| crystal | symmetry | case | theory | remark | top zone-centre optical mode [cm^-1] | experimental value |
|---|---|---|---|---|---|---|
| silver aluminum sulfide | R-3m, No. 166 | - | PBEsol | without LO-TO splitting | 466 | - |
| high-temperature monoclinic bismuth phosphate | - | - | r²SCAN | without LO-TO splitting | 1065 | BiPO4 (P21/c): highest zone-centre phonon 1076 cm⁻¹ (FTIR of powder) |
| ordered MgSnSe1.5Te0.5 | Cm, No. 8 | -1% biaxial strain in the (100) plane | PBEsol | without LO-TO splitting | 238 | - |
| ZrPd2Au | I4/mmm, No. 139 | - | EAM (force field) | without LO-TO splitting | 196 | - |
| Pt3Au2 | R-3m, No. 166 | +4.5% shear strain between [11-20] and [0001] | PBEsol | without LO-TO splitting | 176 | - |
| RbBrCl2 | R-3m, No. 166 | - | PET-OMAD-S (machine-learned potential) | without LO-TO splitting | 272 | - |
| MgHfPd2 | Fm-3m | +2% biaxial strain in the (111) plane | HSE06 | without LO-TO splitting | 273 | - |
| HfZr4Ag | P4/mmm | - | r²SCAN | without LO-TO splitting | 181 | - |
| V4GaSiC2 | P-6m2 | - | r²SCAN | without LO-TO splitting | 682 | - |
| Sm4N2S3 | C2/m, No. 12 | - | r²SCAN | without LO-TO splitting | 637 | - |
| CaNiO2 | Cmcm, No. 63 | - | r²SCAN | doubtful; without LO-TO splitting | 712 | - |
| Ga2Al2N3P | P3m1, No. 156 | - | r²SCAN | without LO-TO splitting | 746 | - |
| TiMoNiAl | F-43m, No. 216 | - | r²SCAN | without LO-TO splitting | 325 | - |
| hexagonal perovskite Ba3ZnRu2O9 | - | - | r²SCAN | without LO-TO splitting | 758 | - |
| NbNi3Al4 | Pm, No. 6 | - | PBEsol | without LO-TO splitting | 416 | - |
| MgSc3C | Pm-3m, No. 221 | - | PBEsol | without LO-TO splitting | 360 | - |
| C | Fd-3m | -1.2% uniaxial strain along [111] | PBEsol | without LO-TO splitting | 1345 | unstrained C (diamond, Fd-3m): highest zone-centre phonon 1332 cm⁻¹ (single crystal, Raman) |
| Hf4AlC2Se | P-6m2, No. 187 | - | PET-MAD-S 1.6 (machine-learned potential) | without LO-TO splitting | 584 | - |
| CaNiP2O7 | P-1, No. 2 | - | r2SCAN+U | without LO-TO splitting | 1182 | - |
| Ag3PtF7 | Cm, No. 8 | - | r²SCAN | without LO-TO splitting | 572 | - |
| CuSi2P3 | Imm2, No. 44 | - | PET-OMAD-S (machine-learned potential) | without LO-TO splitting | 515 | - |
| BaSe3 | Pc | - | r2SCAN+rVV10 | without LO-TO splitting | 258 | - |
| ordered CaSe0.8Te0.2 | I4/m, No. 87 | - | r²SCAN | without LO-TO splitting | 234 | - |
| Mg3Cu2ZnSi2 | P3m1 | - | PET-OMat-S (machine-learned potential) | without LO-TO splitting | 318 | - |
| ordered In0.75Ga0.25As0.25Sb0.75 | R3m, No. 160 | - | PBEsol | without LO-TO splitting | 206 | - |
| VCr3B2 | Fmm2 | -0.8% uniaxial strain along [001] | HSE06 | without LO-TO splitting | 710 | - |
| SnZr3 | I4/mmm, No. 139 | - | r²SCAN | without LO-TO splitting | 202 | - |
| Sc2CoIn | P4/mmm, No. 123 | -0.5% biaxial strain in the (100) plane | HSE06 | without LO-TO splitting | 263 | - |
| KTl2InBr4 | P2/m | - | PBEsol | without LO-TO splitting | 118 | - |
| NaAu3ZrTe4 | P-42m, No. 111 | - | PET-MAD-S 1.6 (machine-learned potential) | without LO-TO splitting | 245 | - |
| KLa2NbO6 | C2/m, No. 12 | -2% biaxial strain in the (001) plane | HSE06 | without LO-TO splitting | 817 | - |
| La3TlC | Pm-3m, No. 221 | - | PET-OMAD-S (machine-learned potential) | without LO-TO splitting | 113 | - |